DFT results

| Compound | Symmetry | Case | measured | Functional | Result |
|---|---|---|---|---|---|
| TiZrHf2H4 | Cmmm | element: H | - | PBEsol, harmonic | top-to-bottom frequency ratio of the lowest-lying gap in the PBEsol phonon spectrum (1 when there is no gap) 4.16; ZPE (PBEsol) 133.0 meV per atom; harmonic lattice entropy at 298 K from PBEsol phonons 155.2 J/(mol K); mean vibration frequency ⟨ω⟩ of hydrogen atoms with the PBEsol functional 1289 1/cm; PBEsol average force constant of hydrogen 99 N/m |
| Ga2BaSe4 | I422 | element: Ba | - | PBEsol, harmonic | top-to-bottom frequency ratio of the lowest-lying gap in the PBEsol phonon spectrum (1 when there is no gap) 1.15; ZPE (PBEsol) 25.6 meV per atom; harmonic lattice entropy at 298 K from PBEsol phonons 281.4 J/(mol K); vibrational heat capacity at 298 K from PBEsol harmonic phonon calculations 166.6 J/(mol K); mean vibration frequency ⟨ω⟩ of barium atoms with the PBEsol functional 78 1/cm; 1D u_rms (Ba, 298 K, PBEsol) 0.127 angstrom |
| Mo3Fe2O12 | Pbcn | - | - | a learned potential, quasi-harmonic to first order, at constant pressure, on a structure that the potential relaxed and DFT didn't | molar heat capacity Cp at 300 K using a machine-learning force field 314 J/(mol K) |
| B2 AlCo | - | - | standard entropy 54.4 J/(mol K) (cubic, 298 K) | DFT-PBE | average linear thermal expansion coefficient at 300 K 9.871 ppm/°C; mode-averaged Grüneisen parameter at T = 300 K 1.695; isobaric heat capacity at 300 K 44.48 J/(mol K); 298.15 K entropy 43.90 J/(mol K) |
| Al3PSb2 | P3m1 | - | - | DFT-PBEsol | 298.15 K entropy 178.68 J/(mol K) |
| Ga2RuLi | Fm-3m | - | - | DFT-PBEsol | lowest Γ-point phonon frequency excluding acoustic modes (imaginary reported as negative) 174.1 1/cm; average linear thermal expansion coefficient at 300 K 12.50 ppm/°C; mode-averaged Grüneisen parameter at T = 300 K 1.741; isobaric heat capacity at 300 K 92.92 J/(mol K); 298.15 K entropy 124.32 J/(mol K) |
| rock salt ScN | - | - | linear thermal expansion coefficient 8.4 10⁻⁶/K (face-centred cubic, 293 to 1343 K), heat capacity 37.1 J/(mol K) (298.15 K), standard entropy 29.7 J/(mol K) (298.15 K) | PET-OMAD-S (machine-learned potential) | average linear thermal expansion coefficient at 300 K 7.877 ppm/°C; mode-averaged Grüneisen parameter at T = 300 K 1.643; isobaric heat capacity at 300 K 37.84 J/(mol K); 298.15 K entropy 29.70 J/(mol K) |
| Au4Hf | P21/m | - | - | PBEsol, harmonic | harmonic lattice entropy at 298 K from PBEsol phonons 224.0 J/(mol K); PBEsol frequency of the softest cell-doubling mode (negative values denote imaginary modes) 27 1/cm; PBEsol maximum zone-center phonon frequency without the nonanalytic term 152 1/cm; mean vibrational frequency calculated with the PBEsol functional 100 1/cm; ZPE (PBEsol) 18.7 meV per atom; top-to-bottom frequency ratio of the lowest-lying gap in the PBEsol phonon spectrum (1 when there is no gap) 1 |
| Ba3SrS4 | Pm-3m | - | - | PET-OMAD-S (machine-learned potential) | average linear thermal expansion coefficient at 300 K 15.42 ppm/°C; mode-averaged Grüneisen parameter at T = 300 K 1.624; isobaric heat capacity at 300 K 196.32 J/(mol K); 298.15 K entropy 314.64 J/(mol K) |
| rock salt ZrC | - | - | linear thermal expansion coefficient 6.93 10⁻⁶/K (293 to 1273 K, push-rod dilatometry), heat capacity 38 J/(mol K), standard entropy 33.3 J/(mol K) (cubic, 298 K) | DFT-PBEsol | average linear thermal expansion coefficient at 300 K 5.448 ppm/°C; mode-averaged Grüneisen parameter at T = 300 K 1.581; isobaric heat capacity at 300 K 37.88 J/(mol K); 298.15 K entropy 32.64 J/(mol K) |
| wurtzite BeTe | - | - | BeTe (F-43m): linear thermal expansion coefficient 7.66 10⁻⁶/K (300 K, handbook value); BeTe (zinc blende, F-43m): linear thermal expansion coefficient 7.66 10⁻⁶/K (300 K) | DFT-PBEsol | lowest Γ-point phonon frequency excluding acoustic modes (imaginary reported as negative) 65.59 1/cm; average linear thermal expansion coefficient at 300 K 7.329 ppm/°C; basal-plane linear expansion coefficient α⊥ at 300 K 7.407 ppm/°C; linear expansion coefficient α∥c at 300 K 7.172 ppm/°C; mode-averaged Grüneisen parameter at T = 300 K 0.855; isobaric heat capacity at 300 K 41.30 J/(mol K) |
| CaH2 | Fm-3m | - | CaH2 (Pnma): heat capacity 41 J/(mol K) (single crystal, 298 K); CaH2 (orthorhombic, Pnma): standard entropy 42 J/(mol K) (298 K) | DFT (LDA) | lowest Γ-point phonon frequency excluding acoustic modes (imaginary reported as negative) 729.8 1/cm; average linear thermal expansion coefficient at 300 K 10.98 ppm/°C; mode-averaged Grüneisen parameter at T = 300 K 0.991; isobaric heat capacity at 300 K 38.10 J/(mol K); 298.15 K entropy 35.04 J/(mol K) |
| Zr2MnLi4Br12 | Cmmm | - | - | PBEsol, quasi-harmonic to first order, at constant pressure, with the electrons' part, if any | molar heat capacity Cp at 300 K using the PBEsol functional 473 J/(mol K) |
| PbFCl-type BaHCl | - | - | - | PBEsol, harmonic | top-to-bottom frequency ratio of the lowest-lying gap in the PBEsol phonon spectrum (1 when there is no gap) 3.91; ZPE (PBEsol) 63.2 meV per atom; harmonic lattice entropy at 298 K from PBEsol phonons 87.9 J/(mol K) |
| NaCl-type RbBr | - | - | linear thermal expansion coefficient 36.98 10⁻⁶/K (rock-salt, single crystal, 270 K, interferometry), Grüneisen parameter 1.45 (rock-salt, single crystal, 270 K, from measured expansion, with interpolated compressibility), heat capacity 52.84 J/(mol K) (298 K), standard entropy 110 J/(mol K) (298 K) | PET-OMAD-S (machine-learned potential) | average linear thermal expansion coefficient at 300 K 43.11 ppm/°C; mode-averaged Grüneisen parameter at T = 300 K 1.655; isobaric heat capacity at 300 K 52.58 J/(mol K); 298.15 K entropy 108.78 J/(mol K) |
| CuLuBC | P4/nmm | - | - | a learned potential, quasi-harmonic to first order, at constant pressure, on a structure that the potential relaxed and DFT didn't | molar heat capacity Cp at 300 K using a machine-learning force field 79.6 J/(mol K) |